{"compound": "LiGeI₃", "space_group": "No. 44", "method": "r2SCAN+rVV10", "volume [Å³ per atom]": 32.1}
{"compound": "La₄Mn intermetallic", "space_group": "No. 164", "method": "r2SCAN", "volume [Å³ per atom]": 34.5}
{"compound": "magnesium indium bromide (MgIn₂Br₄)", "space_group": "No. 227", "method": "r2SCAN", "volume [Å³ per atom]": 36.4}
{"compound": "lithium technetium nitride (LiTcN₂)", "space_group": "No. 194", "method": "r2SCAN", "volume [Å³ per atom]": 9.1}
{"compound": "MoP", "space_group": "P-6m2", "system": "+1.5% biaxial strain in the (10-10) plane", "measured": "unstrained MoP (P-6m2): volume 14.35 Å³/atom (diffraction)", "method": "PBE", "volume [Å³ per atom]": 14.8}
{"compound": "silver sulfide (AgS)", "space_group": "No. 142", "method": "PBEsol", "volume [Å³ per atom]": 18.5}
{"compound": "Co₂(PO₄)Cl", "space_group": "No. 141", "measured": "Co2(PO4)Cl (C2/c): volume 13.02 Å³/atom (diffraction)", "method": "r2SCAN+U+rVV10", "volume [Å³ per atom]": 12.8}
{"compound": "Ru₂GaAl₃ intermetallic", "space_group": "No. 99", "method": "r2SCAN+rVV10", "volume [Å³ per atom]": 13.7}
{"compound": "rubidium tin oxide (Rb₄SnO₄)", "space_group": "No. 2", "measured": "volume 22.45 Å³/atom (293 K, diffraction)", "method": "r2SCAN", "volume [Å³ per atom]": 22.6}
{"compound": "yttrium antimonide (YSb)", "space_group": "No. 71", "measured": "YSb (Fm-3m): volume 29.28 Å³/atom (diffraction)", "method": "PBE", "volume [Å³ per atom]": 29.9}
{"compound": "HfBr", "space_group": "R-3m", "method": "rev-vdW-DF2", "volume [Å³ per atom]": 24.1}
{"compound": "chalcopyrite AgAlS₂", "measured": "volume 20.80 Å³/atom (diffraction)", "method": "HSE06", "volume [Å³ per atom]": 21.4}